crystal  symmetry  case  observed  method  volume [Å³ per atom]
ordered Sn$_{0.5}$Si$_{0.5}$C$_{3}$  Amm2  -2% uniaxial strain along [010]  -  rev-vdW-DF2  15.6
MgTmSn  I4/mmm  -  -  GGA-PBEsol  25.4
beta-uranium disilicide  -  -  volume 20.08 Å³/atom (diffraction)  r²SCAN  18.4
titanium indium nitride (Ti$_{3}$InN)  Pm-3m  -  -  GGA-PBEsol  14.3